Computed values

formula & symmetry & case & theory & remark & result & observed \\
\hline
MgF2 & Pa-3 & - & HSE06 & - & calculated lowest direct bandgap 9.39 eV & MgF2 (P42/mnm): band gap 12.0 eV \\
C14H14OSe & P-1 & - & HSE06 & - & calculated lowest direct bandgap 4.42 eV; bandgap calculated with spin–orbit coupling (SOC) 4.37 eV & - \\
monoclinic Sr$_2$SnS$_4$ & P2$_1$/c, monoclinic & - & HSE06 & - & calculated lowest direct bandgap 2.92 eV; bandgap calculated with spin–orbit coupling (SOC) 2.92 eV; calculated minimum direct band gap with spin-orbit coupling 2.92 eV & - \\
orthorhombic CsTiON & Pca2$_1$, orthorhombic & - & HSE06 & - & calculated lowest direct bandgap 3.71 eV; bandgap calculated with spin–orbit coupling (SOC) 3.60 eV & - \\
tetragonal K$_2$ZnSn$_2$Se$_6$ & P4/ncc, tetragonal & - & r²SCAN+D3 & - & calculated lowest direct bandgap 1.96 eV & - \\
monoclinic ErPN$_2$ & P2$_1$/m, monoclinic & - & HSE06 & 4f levels left out & calculated lowest direct bandgap 1.04 eV & - \\
rhombohedral Al(H$_2$PO$_4$)$_3$ & R3c, rhombohedral & - & HSE06 & - & calculated lowest direct bandgap 7.62 eV & - \\
triclinic Fe$_2$Si$_4$O$_{11}$ & P-1, triclinic & - & r²SCAN+U & - & calculated lowest direct bandgap 2.80 eV & - \\
trigonal Cs$_3$Na$_2$HgF$_9$ & P-3m1, trigonal & - & HSE06 & - & calculated lowest direct bandgap 0.51 eV & - \\
trigonal Tl$_3$NiMn$_2$Cl$_9$ & P-3m1, trigonal & - & HSE06 & - & calculated lowest direct bandgap 3.72 eV; bandgap calculated with spin–orbit coupling (SOC) 3.70 eV & - \\
cubic YbRhF$_6$ & Fm-3m, cubic & - & r²SCAN & - & calculated lowest direct bandgap 0.28 eV; bandgap calculated with spin–orbit coupling (SOC) 0.22 eV & - \\
tetragonal Cs$_3$AmF$_8$ & I4/mmm, tetragonal & - & HSE06 & - & calculated lowest direct bandgap 2.43 eV & - \\
trigonal GdErO$_2$Se & P3m1, trigonal & - & HSE06 & 4f levels left out & calculated lowest direct bandgap 3.29 eV & - \\
monoclinic SiOF$_2$ & P2$_1$, monoclinic & - & HSE06 & - & calculated lowest direct bandgap 8.97 eV; bandgap calculated with spin–orbit coupling (SOC) 8.85 eV & - \\
monoclinic Cu$_7$PdO$_6$ & C2/m, monoclinic & - & r²SCAN+U & - & calculated lowest direct bandgap 0.68 eV & - \\
hexagonal indium monosulfide & P6$_3$/mmc, hexagonal & - & HSE06+D3 & - & calculated lowest direct bandgap 1.70 eV; density 4.80 g/cm^3 & InS (Pnnm): smallest direct gap 2.45 eV (single crystal, 290 K, electroreflectance); InS (orthorhombic, Pnnm): density 5.2 g/cm³ (298 K) \\
tetragonal CrTeI & P4$_1$2$_1$2, tetragonal & - & HSE06 & - & calculated lowest direct bandgap 0.50 eV & - \\
tetragonal SrPb$_3$Se$_4$ & I4/mmm, tetragonal & - & HSE06 & - & calculated lowest direct bandgap 1.10 eV; bandgap calculated with spin–orbit coupling (SOC) 0.34 eV; calculated minimum direct band gap with spin-orbit coupling 0.34 eV & - \\
triclinic C$_{17}$H$_{12}$BrF$_5$N$_2$ & P1, triclinic & - & HSE06 & - & calculated lowest direct bandgap 4.59 eV; bandgap calculated with spin–orbit coupling (SOC) 4.43 eV; calculated minimum direct band gap with spin-orbit coupling 4.47 eV & - \\
monoclinic Na$_4$CrSbO$_6$ & C2, monoclinic & - & r²SCAN+U & - & calculated lowest direct bandgap 3.01 eV; bandgap calculated with spin–orbit coupling (SOC) 2.97 eV & - \\
tetragonal Cs$_2$TaBr$_5$Cl & I4mm, tetragonal & - & HSE06 & - & calculated lowest direct bandgap 1.34 eV & - \\
monoclinic BaGa$_2$TeO$_6$ & C2/c, monoclinic & - & HSE06 & - & calculated lowest direct bandgap 4.47 eV; bandgap calculated with spin–orbit coupling (SOC) 4.41 eV; calculated minimum direct band gap with spin-orbit coupling 4.44 eV & - \\
monoclinic BaSc$_2$O$_4$ & C2/c, monoclinic & - & HSE06 & - & calculated lowest direct bandgap 5.60 eV; bandgap calculated with spin–orbit coupling (SOC) 5.59 eV & - \\
tetragonal Na$_2$CaEuF$_8$ & I-4m2, tetragonal & - & HSE06 & - & calculated lowest direct bandgap 0.73 eV & - \\
Ag2PdF4 & I4/mmm & - & HSE06 & - & calculated lowest direct bandgap 3.63 eV; bandgap calculated with spin–orbit coupling (SOC) 3.24 eV & - \\
tetragonal Rb$_2$Yb$_2$SbAs & P4mm, tetragonal & - & HSE06 & - & calculated lowest direct bandgap 1.65 eV; bandgap calculated with spin–orbit coupling (SOC) 1.09 eV; calculated minimum direct band gap with spin-orbit coupling 1.14 eV & - \\
monoclinic TiPoO$_4$ & Pc, monoclinic & - & r²SCANh & - & calculated lowest direct bandgap 4.03 eV; density 7.15 g/cm^3 & - \\
monoclinic Fe(SO$_4$)$_2$ & C2/m, monoclinic & - & HSE06 & - & calculated lowest direct bandgap 1.71 eV & - \\
trigonal BaAgScF$_6$ & P-31c, trigonal & - & HSE06 & - & calculated lowest direct bandgap 5.23 eV; bandgap calculated with spin–orbit coupling (SOC) 5.14 eV & - \\
scheelite-type CaMoO4 & I41/a & on the r2SCAN structure & QSGW & - & calculated lowest direct bandgap 6.82 eV & band gap 3.87 eV (powder, optical band gap) \\